Crystal  Space group  Case  Method  Remark  Volume per atom [Å³/atom]  experimental value
monoclinic HgZr$_2$I$_2$Br$_2$  C2/m  -  LDA  doubtful: it relaxed to a cell whose proportions differ from the given one's by over 8%  27.9  -
orthorhombic CeMgSn intermetallic  Pnma  -  r2SCAN  -  27.7  -
CaCuTeF  P4/nmm  -1.5% biaxial strain in the (001) plane  PBEsol+SOC  -  18.0  -
cubic ErHO  F$\bar{4}$3m  -  r2SCAN  -  11.7  -
C3H3LiMnO6  P213  -  r²SCAN+U+rVV10  -  11.6  -
Mn5Ga3  Cmmm  -  r2SCAN  -  14.2  -
Hf3Ni2Si3  Cmcm  -  r2SCAN  -  15.1  volume 15.35 Å³/atom (diffraction)
tetragonal K$_2$Ga$_3$ intermetallic  I4/mmm  -  r²SCAN+D3(BJ)-ATM  -  26.7  -